Calculated properties

- Ti7Sn3O20 (space group Cmmm, #65): HSE06 theoretical band-gap energy 3.3 eV
- C15H12ClNO5 (space group P-1, #2): r2SCAN+rVV10 theoretical band-gap energy 2.6 eV
- Sc3Rh4Zn (space group R-3m): r2SCAN theoretical band-gap energy 0.0 eV
- SnSiP3 (space group Pnma, #62): HSE06 theoretical band-gap energy 0.0 eV
- MoO3 (space group Cmcm), -2% uniaxial strain along [100]: rev-vdW-DF2 (remark: doubtful: the gap is so narrow that the bands may be crossed or inverted) theoretical band-gap energy 0.0 eV; vs lab value: unstrained MoO3 (orthorhombic alpha-MoO3, Pnma): band gap = 3.2 eV
- SrCuP (space group P63/mmc): HSE06 theoretical band-gap energy 0.4 eV
- La2MgPdO6 (space group P21/c, #14): r2SCAN theoretical band-gap energy 2.1 eV
- Ba2VO3F (space group Pmmn, #59): HSE06 theoretical band-gap energy 2.6 eV
- ordered Ba0.625Sr0.375CaSi (space group P4mm, #99): HSE06 theoretical band-gap energy 0.6 eV
- GdAuSe2 (space group P-421m, #113): HSE06 theoretical band-gap energy 1.1 eV
- KScCr2O8 (space group P-3m1, #164): HSE06 theoretical band-gap energy 3.7 eV
- ordered Sr0.5Ca0.5PdCd2Si (space group C2, #5): PBEsol theoretical band-gap energy 0.0 eV
- ordered MgSiAs1.5P0.5 (space group C2, #5): HSE06 theoretical band-gap energy 1.8 eV
- RbGaTe2 (space group I-42d, #122): HSE06+D3 theoretical band-gap energy 2.1 eV
- Ca3Sb2S4Te2 (space group R-3m), -0.75% biaxial strain in the (0001) plane: SCAN+rVV10 theoretical band-gap energy 1.2 eV
- Sr2GeS4 (space group Ama2, #40): HSE06 theoretical band-gap energy 3.8 eV
- ordered In0.5Al0.5GaS3 (space group Cm, #8): HSE06 theoretical band-gap energy 2.3 eV
- CsRbPdSe2 (space group Imm2, #44): HSE06 theoretical band-gap energy 1.8 eV
- Y2SiI2 (space group P-3m1): HSE06 theoretical band-gap energy 0.4 eV
- phosphorus trifluoride (space group Pnma, #62): HSE06 theoretical band-gap energy 7.3 eV
- CsAlSiO4 (space group Pna21): r2SCAN theoretical band-gap energy 5.4 eV
- WMo2O6 (space group P42/mnm): HSE06 theoretical band-gap energy 0.2 eV
- CaAu2Zn3 (space group P6/mmm, #191): r2SCAN theoretical band-gap energy 0.0 eV
- BaBi3 (space group C2/m, #12): HSE06 theoretical band-gap energy 0.0 eV